Computed values

PET-OMat-S (machine-learned potential) gives Al4Fe2Mn (R-3m, #166) a lowest q = 0 optical phonon frequency ν_opt (minus sign if imaginary) of 99.32 cm-1.
r²SCAN+rVV10 with HSE06 band edges predicts that Nb2AlC(0001) (P63/mmc) on HfZrO4(001) (P-1) [baddeleyite (001)] (remark: this method failed a lab check: a barrier's change between two metals on one substrate) has an Ec − EF at the interface of 1.16 eV and an EF − Ev at the interface of 4.21 eV.
HSE06 hybrid DFT gives Ag3NbSe4 (P-43m) a calculated Eg^dir of 2.57 eV and a bandgap calculated with spin–orbit coupling (SOC) of 2.15 eV.
AM05 predicts that AgCd2InSe4 (I-42m, #121) has a B0 of 54 GPa.
r²SCAN+SOC gives Be2CsHO8P2 (P-1, #2) a magnitude of the valence-band spin splitting of 0.00 meV, an α (VB spin splitting) of 0.00 eV Å, a spin splitting ΔCB of 0.00 meV and a linear spin-splitting coefficient of the conduction band of 0.00 eV Å.
r2SCAN meta-GGA predicts that Ga2GePt2 (P-3m1, #164) has a magnetization M of 0.0 μB per atom.
r²SCAN with HSE06 band edges predicts that Fe incorporated on the Ga sublattice (Fe_Ga) in GaInN2 (Pmc21, #26) (reservoirs: phases into which the host would decompose) has a formation energy in the 0 charge state with the Fermi level at the valence band maximum of 0.39 eV.
r²SCAN+rVV10 predicts that Br4I2PtRb2 (I4/mmm, #139) has an electron eff. mass (ab plane) of 0.52 mₑ and an electron effective mass along c of 0.30 mₑ.
r2SCAN meta-GGA gives CuScZn (Amm2, #38) an imaginary part of the dielectric constant due to interband transitions at 3 eV of 8.8 and an imaginary part of the dielectric constant due to interband transitions at 5 eV of 8.6.
r2SCAN meta-GGA predicts that KCaAl2F9 (C2221) has an average volume per atom of 13 Å3/atom. Experiment gives KCaAl2F9 (C2221) a volume of 12.83 Å³/atom (diffraction).
r2SCAN meta-GGA predicts that LaMgPt2P2 (P-3m1) has a reflectance at 450 nm of 37 %, a reflectance at 550 nm of 37 %, a reflectance at 633 nm of 40 % and a reflectance at 650 nm of 41 %.
HSE12 gives GaInLa2(110) (Fm-3m, #225) (slab thickness = 13.5 Å) (remark: doubtful: it includes the strain energy of another functional's geometry) a surface formation energy of 0.9 J/m^2.
r2SCAN meta-GGA predicts that Ca3LiO6Ru (R-3c, #167) (at T = 300 K) has a lattice contribution to the thermal conductivity parallel to a of 3.0 W/m-K, a b-axis lattice thermal conductivity of 3.0 W/m-K and a κph ∥ c of 3.9 W/m-K.
r2SCAN meta-GGA predicts that Ag2Ba3In (Cmmm, #65) has a Bader volume averaged over Ba sites of 30.8 Å^3, a Bader volume averaged over Ag sites of 38.9 Å^3 and a Bader volume averaged over In sites of 44.1 Å^3.
r2SCAN meta-GGA gives CuSn7Zr10 (P-31m, #162) an ε1 at 633 nm of 5.8 and an imaginary permittivity ε″ at 633 nm of 18.
r²SCAN+U gives LiMnO9P3 (P212121, #19) a me*[010] of 0.52 mₑ, an electron m* (∥ a) of 0.53 mₑ and an electron effective mass along c of 0.54 mₑ.